Simulation summary

Within r2SCAN+U+rVV10, Cl6TcV (P-1, no. 2) is found to have a maximum local magnetic moment of 2.26 μB and a magnetization of 0.00 T.
beta-sodium disulfide was studied in r2SCAN+rVV10, where its formation energy equals -1.02 eV atom⁻¹. Experiment gives it a formation enthalpy of -398 kJ/mol for Na2S2 (powder, 298.15 K, experimental value quoted from the National Bureau of Standards tables).